{"compound": "monoclinic K₂CaCd₂S₄", "space_group": "C2/m, #12", "method": "r²SCAN+rVV10", "mean atomic volume [Å³/atom]": 25.6}
{"compound": "tetragonal MgCo₄Ga₅", "space_group": "P4/mmm, #123", "method": "r2SCAN meta-GGA", "mean atomic volume [Å³/atom]": 12.9}
{"compound": "La2Cu4Al5", "space_group": "Fmmm", "method": "r2SCAN meta-GGA", "mean atomic volume [Å³/atom]": 18.6}
{"compound": "tetragonal InGa₂N₃", "space_group": "I-4m2, #119", "system": "-1.5% uniaxial strain along [001]", "method": "DFT (PBEsol)", "mean atomic volume [Å³/atom]": 12.6}
{"compound": "tetragonal Zn₃In", "space_group": "I4/mmm, #139", "method": "r2SCAN meta-GGA", "mean atomic volume [Å³/atom]": 17.1}
{"compound": "La4MgMo2O12", "space_group": "R-3", "method": "r²SCAN+U", "mean atomic volume [Å³/atom]": 12.6}
{"compound": "MoPt", "space_group": "Pmma", "method": "r²SCAN0", "mean atomic volume [Å³/atom]": 14.8}
{"compound": "orthorhombic MgSbAs", "space_group": "Pna2₁, #33", "method": "WC", "mean atomic volume [Å³/atom]": 31.0}
{"compound": "cubic Ba₂YPtO₆", "space_group": "Fm-3m, #225", "method": "r2SCAN meta-GGA", "mean atomic volume [Å³/atom]": 14.6}
{"compound": "triclinic C₁₄H₁₀BrNO₂", "space_group": "P-1, #2", "method": "r²SCAN+rVV10", "mean atomic volume [Å³/atom]": 9.9}
{"compound": "TlSe-type InGaTe2", "space_group": "I4/mcm", "system": "-1% biaxial strain in the (110) plane", "method": "r2SCAN meta-GGA", "mean atomic volume [Å³/atom]": 30.5}
{"compound": "orthorhombic Nb₂AgRuIr₂Cu₂", "space_group": "Pmmm, #47", "system": "2 + 2 superlattice", "method": "PET-MAD-S 1.6 (machine-learned potential)", "mean atomic volume [Å³/atom]": 14.8}
{"compound": "BaCaPb", "space_group": "Pnma", "system": "-1% biaxial strain in the (100) plane", "method": "DFT (PBEsol)", "mean atomic volume [Å³/atom]": 37.0}
{"compound": "monoclinic ordered Cs₀.₅Rb₀.₅Br₂", "space_group": "C2/m, #12", "method": "HSE06 hybrid DFT", "mean atomic volume [Å³/atom]": 45.7}
{"compound": "monoclinic SiBiP", "space_group": "Cc, #9", "method": "r²SCAN+rVV10", "mean atomic volume [Å³/atom]": 24.9}
{"compound": "monoclinic BeCu₂BrCl₃", "space_group": "Cm, #8", "system": "-0.8% biaxial strain in the (010) plane", "method": "r2SCAN meta-GGA", "mean atomic volume [Å³/atom]": 20.9}
{"compound": "rhombohedral NdZnAsO", "space_group": "R-3m, #166", "method": "r2SCAN meta-GGA", "mean atomic volume [Å³/atom]": 18.8}
{"compound": "defect chalcopyrite ZnGa₂Se₄", "method": "DFT (PBEsol)", "mean atomic volume [Å³/atom]": 23.5}
{"compound": "tetragonal NdMgAsO", "space_group": "P4/nmm, #129", "method": "r²SCAN+rVV10", "mean atomic volume [Å³/atom]": 19.5}
{"compound": "trigonal BaCaGa₂Al₂", "space_group": "P-3m1, #164", "method": "r2SCAN meta-GGA", "mean atomic volume [Å³/atom]": 26.6}
{"compound": "Hf8C4N", "space_group": "R-3m", "method": "DFT (PBEsol)", "mean atomic volume [Å³/atom]": 14.7}
{"compound": "cubic antiperovskite Sr₃GeO", "method": "HISS+SOC", "mean atomic volume [Å³/atom]": 25.5, "experimental value": "Sr3GeO (Pnma): volume = 25.73 Å³/atom (diffraction)"}
{"compound": "orthorhombic Nb₇B₆C₃", "space_group": "Cmmm, #65", "method": "r2SCAN meta-GGA", "mean atomic volume [Å³/atom]": 10.6, "experimental value": "volume = 10.53 Å³/atom (diffraction)"}
{"compound": "orthorhombic Mn₄Ga₄AlIn₃", "space_group": "Imm2, #44", "method": "MACE-MPA-0 (machine-learned potential)", "remark": "not the ground state", "mean atomic volume [Å³/atom]": 18.3}